{"formula": "Ca3Zn9Si2", "sg": "Immm", "xc": "r²SCAN", "V/N [Å³/atom]": 17.9}
{"formula": "MgRh2Pt8", "sg": "C2/m", "xc": "r²SCAN", "formation energy per atom [eV/atom]": -0.23}
{"formula": "tetragonal YFe₄Al₈", "sg": "I4/mmm", "xc": "r²SCAN", "density [g/cc]": 4.62, "energy relative to the most stable decomposition products [meV atom⁻¹]": -28, "cohesive energy E_c [eV/atom]": 4.34, "Fermi-level density of states [per eV per atom]": 0.48}
{"formula": "orthorhombic La₅Ge₂C₂", "sg": "Pbam", "xc": "r²SCAN", "average La vibrational frequency ω_av [cm⁻¹]": 98, "average Ge vibrational frequency ω_av [cm⁻¹]": 125, "average C vibrational frequency ω_av [cm⁻¹]": 500}
{"formula": "tetragonal Rb₂AlH₅", "sg": "P4/mmm", "xc": "r2SCAN shifted to the HSE06 gap", "index of refraction at 589 nm for light polarized perpendicular to the c-axis": 1.70, "c-axis refractive index at 589 nm": 1.75}
{"formula": "tetragonal V₂CoNi₅", "sg": "I4/mmm", "xc": "PBEsol+DMFT", "largest screened d-shell local moment in the paramagnetic phase [μ_B]": 0.593, "largest instantaneous d-electron local moment [μ_B]": 1.952, "quasiparticle mass enhancement factor m*/m_b": 1.530}
{"formula": "CrP2Se6", "sg": "R3", "case": "+3% biaxial strain in the (0001) plane", "xc": "r2SCAN+rVV10", "V/N [Å³/atom]": 25.4}
{"formula": "rhombohedral CsLi₂P", "sg": "R3̄m", "case": "using the CsLi₂As cell parameters", "xc": "PBEsol+D3(BJ)", "theoretical E_g^dir [eV]": 0.754}
{"formula": "triclinic FeO(O₂)(SO₄)", "sg": "P1̄", "xc": "r2SCAN+rVV10", "DOS at the Fermi level [per eV per atom]": 0.28}
{"formula": "monoclinic Sn₂Ta₂O₇", "sg": "C2/m", "xc": "DFT-LDA", "V/N [Å³/atom]": 13.2, "observed": "Sn2Ta2O7 (Fd-3m): volume 13.04 Å³/atom (diffraction)"}
{"formula": "triclinic Ag₃Cu₃P₂S₈", "sg": "P1", "xc": "HSE", "theoretical electronic band gap [eV]": 2.34, "observed": "Ag1.5Cu1.5PS4 (alloy, Pmn21): band gap 2.37 eV (diffuse reflectance)"}
{"formula": "orthorhombic CsSrAlSe₃", "sg": "Cmcm", "xc": "HSE", "theoretical electronic band gap [eV]": 2.64}
{"formula": "tetragonal K₂HgGeTe₄", "sg": "I4̄2m", "xc": "r2SCAN with independent particles and HSE06's gap, at long wavelengths", "Δn(ω→0) in the IPA": 0.368, "static refractive index in the independent-particle approximation": 2.72}
{"formula": "tetragonal Cu₂InAlTe₄", "sg": "I4̄", "case": "mobile holes (h⁺)", "xc": "r2SCAN+SOC", "remark": "The undoped crystal's own electrons and holes change the coefficient by 10 μV/K or more up to 10¹⁸ per cm³ at 900 K, and the second set's often at heavier doping and lower temperature too. Those values hang on the gap, and on giving electrons and holes the same relaxation time. r2SCAN usually makes a gap too narrow. HSE06 gives these bands a gap of 1.34 eV", "Seebeck coefficient α for a doping density of 1e+18/cm³ at 300 K [μV K⁻¹]": 459, "Seebeck coefficient α for a doping density of 1e+19/cm³ at 300 K [μV K⁻¹]": 268, "Seebeck coefficient α for a doping density of 1e+20/cm³ at 300 K [μV K⁻¹]": 107, "Seebeck coefficient α for a doping density of 1e+21/cm³ at 300 K [μV K⁻¹]": 38}
{"formula": "orthorhombic LiBi₃O₄I₂", "sg": "Amm2", "xc": "HSE", "theoretical electronic band gap [eV]": 2.68}
{"formula": "Na2Pu2O7", "sg": "P21/m", "xc": "r2SCAN+U", "occupation n_6d per Pu atom": 1.5, "occupied Pu 6d band centre relative to the VBM [eV]": -3.81, "occupation n_5f per Pu atom": 4.8, "occupied Pu 5f band centre relative to the VBM [eV]": -1.74, "occupation n_2p per O atom": 4.5, "occupied O 2p band centre relative to the VBM [eV]": -2.83}
{"formula": "hexagonal Mg₃AuGa₃Ge₂", "sg": "P6̄2m", "xc": "r²SCAN", "intraband plasma frequency [eV]": 4.70, "Fermi velocity v_F (rms) [×10⁵ m/s]": 8.00, "product of resistivity and mean free path [×10⁻¹⁶ Ω m²]": 19.2, "minimum unscreened plasma frequency [eV]": 4.59, "maximum plasma frequency [eV]": 4.92, "product of resistivity and electron mean free path along the most favourable axis [×10⁻¹⁶ Ω m²]": 17.8}
{"formula": "tetragonal LaCu₂Sb₂O₄Se₂", "sg": "I4/mmm", "xc": "r2SCAN+rVV10", "orbital-resolved DOS at E_F for La 5d (eV⁻¹ per La atom)": 0.016, "orbital-resolved DOS at E_F for La 4f (eV⁻¹ per La atom)": 0.003, "orbital-resolved DOS at E_F for Cu 3d (eV⁻¹ per Cu atom)": 0.36, "orbital-resolved DOS at E_F for Sb 5s (eV⁻¹ per Sb atom)": 0.033, "orbital-resolved DOS at E_F for Sb 5p (eV⁻¹ per Sb atom)": 0.070, "orbital-resolved DOS at E_F for O 2p (eV⁻¹ per O atom)": 0.015}
{"formula": "tetragonal Ca₅Ga₃", "sg": "I4/mcm", "xc": "r²SCAN", "remark": "without LO-TO splitting", "highest optical phonon frequency at Γ [cm⁻¹]": 223}
{"formula": "triclinic RaBi₂F₁₂", "sg": "P1", "xc": "HSE", "theoretical electronic band gap [eV]": 4.68}
{"formula": "θ-Al₂Cu", "xc": "EAM (force field)", "G_VRH [GPa]": 55.38, "VRH Young's modulus [GPa]": 146.1, "elastic stiffness c11 [GPa]": 202.6, "elastic stiffness c12 [GPa]": 92.32, "elastic stiffness c13 [GPa]": 96.28, "elastic stiffness c33 [GPa]": 237.4, "observed": "shear modulus 41.4 GPa (4.2 K, ultrasonic pulse-echo), Young's modulus 109.9 GPa (theta phase, 4.2 K, pulse-echo-overlap ultrasound)"}
{"formula": "hexagonal CsCdBr₃", "case": "cadmium-site vacancy", "xc": "r2SCAN+rVV10 with HSE06 band edges", "remark": "further charges may be stable", "photoluminescence linewidth at 300 K for recombination of a conduction-band electron with the defect in charge state -1 [eV]": 0.66}
{"formula": "tetragonal BaIr₂Sn₂", "sg": "I4/mmm", "xc": "r²SCAN", "formation energy per atom [eV/atom]": -0.47}
{"formula": "a-Se-Ge-Te (18 at.% Ge and 12 at.% Te, balance Se)", "xc": "r2SCAN+rVV10", "remark": "a learned potential made the glass", "density [g/cc]": 4.423, "Young's modulus (Y) [GPa]": 15.099, "average coordination number Z": 2.373, "mean bond distance [Å]": 2.417, "formation energy E_f [eV/atom]": -0.078}
{"formula": "scheelite-type BaWO₄", "xc": "r²SCAN", "self-trapping energy of the electron polaron [eV]": 1.02, "self-trapped electron level depth [eV]": 2.66, "energy level below the CBM of an electron self-trapped on W [eV]": 2.66}
{"formula": "Cd3ZnS3Te", "sg": "P3m1", "xc": "DFT-LDA", "V/N [Å³/atom]": 25.0}
{"formula": "cubic CoIr₃Ga₄", "sg": "Im3̄m", "xc": "r²SCAN", "formation energy per atom [eV/atom]": -0.37}
{"formula": "Cu2SnS3", "sg": "Cc", "case": "+0.5% uniaxial strain along [001]", "xc": "MACE-MPA-0+D3(BJ) (machine-learned potential)", "lowest zone-center optical phonon frequency (negative if imaginary) [cm⁻¹]": 54.48}
{"formula": "Ca2CoRhSn4", "sg": "Amm2", "xc": "r²SCAN", "Co–Sn nearest-neighbor distance [Å]": 2.65, "Rh–Sn nearest-neighbor distance [Å]": 2.73, "Ca–Co nearest-neighbor distance [Å]": 3.02, "Ca–Rh nearest-neighbor distance [Å]": 3.03}
{"formula": "orthorhombic Ba₂SrS₃", "sg": "Immm", "xc": "r2SCAN+rVV10", "theoretical minimum direct band gap [eV]": 2.70}
{"formula": "trigonal MgZn₂As₂", "sg": "P3̄m1", "xc": "r²SCAN", "ε_∞": 12.5, "ε_ion": 16.2, "optical refractive index": 3.54, "n_max − n_min": 0.037, "sub-gap reflectivity R": 0.313, "electronic polarizability volume [Å³ per formula unit]": 18.0}
{"formula": "monoclinic KUO₂(NO₃)₃", "sg": "C2/c", "xc": "HSE", "theoretical minimum direct band gap [eV]": 4.79, "theoretical band gap in the presence of spin-orbit coupling [eV]": 4.56, "theoretical smallest same-k valence-to-conduction gap with SOC [eV]": 4.56}